First-principles data

Formula & Symmetry & System & Theory & Theoretical band gap [eV] & observed \\
\hline
cristobalite-type PNO & I2_12_12_1 & - & r2SCAN & 5.9 & - \\
cubic LiBeSb & F-43m & start: r²SCAN & GW (G0W0@r2SCAN) & 1.7 & - \\
defect chalcopyrite MgGa2Se4 & - & in the MgAl2Se4 lattice & r2SCAN+D3(BJ) & 2.5 & unstrained MgGa2Se4 (defect chalcopyrite-like, tetragonal, I-4): band gap 2.96 eV (powder, 300 K, UV-Vis-NIR diffuse reflectance) \\
orthorhombic GaBNP & Pmc2_1 & - & evGW0@r2SCAN & 1.5 & - \\
tetragonal Pb3SnTe4 & P4/mmm & - & r2SCANh & 0.8 & - \\
monoclinic Ca2ZnNSb & P2_1/m & - & rev-vdW-DF2 & 0.2 & - \\
CoPt2Cu & P4/mmm & - & PBEsol & 0.0 & - \\
Au3Ga2Bi & Pmmn & - & HSE06 & 0.0 & - \\
trigonal FrV(SO4)2 & P-3 & - & HSE06 & 3.2 & - \\
C12H17NO7 & C2 & - & HSE06 & 6.5 & - \\
trigonal Y2Co4In3 & P-3m1 & - & LDA & 0.0 & - \\
triclinic KSnS3 & P-1 & (001)-plane biaxial strain: -4.5% & HSE06 & 2.3 & - \\
orthorhombic Cs2PtTeSe & Imm2 & - & HSE06 & 1.9 & - \\
K3B6O10Cl & R3m & - & revPBE+D3 & 5.7 & - \\
cubic CaCu3Ge4O12 & Im-3 & - & HSE06 & 3.8 & - \\
cubic Pb2ErSbO6 & Fm-3m & - & PBEsol & 0.0 & - \\
monoclinic K3Ba2PaSe6 & C2/m & - & r2SCAN+rVV10 & 1.9 & - \\
trigonal YGaIrO6 & P-31c & - & HSE06 & 1.7 & - \\
orthorhombic Cs2Zn3GeAs4 & C222 & - & HSE06 & 0.2 & - \\
orthorhombic SrCuCrSe3 & Cmcm & - & HSE06 & 0.3 & - \\
tetragonal Pb2CuO2ClBr & I4mm & - & PBEsol+DMFT & 1.7 & - \\
trigonal Hg5ZnS2Te4 & P3m1 & - & HSEsol & 0.0 & - \\
rhombohedral Ni3C & R-3c & - & r2SCAN & 0.0 & - \\
tetragonal BiFeO3 & - & - & HSE06 & 3.0 & - \\
GePN3 & P21 & - & HSE06 & 5.5 & - \\
monoclinic KAmAsS4 & P2_1/m & - & r2SCAN+rVV10 & 0.2 & - \\
Au4SnGe2 & C2/m & - & r2SCAN & 0.0 & - \\
monoclinic C4H2N4S4 & C2/c & under 3 GPa pressure & r2SCAN+D3(BJ) & 3.2 & - \\
Ag2SbXeF11 & C2/c & - & HSE06 & 1.2 & - \\
rhombohedral Rh4PdPt2 & R-3m & - & HSE06 & 0.0 & - \\
trigonal Cs2Gd2SeS3 & P3m1 & - & r2SCAN+rVV10 & 2.2 & - \\
triclinic LiCrV(P2O7)2 & P1 & - & HSE06 & 2.5 & - \\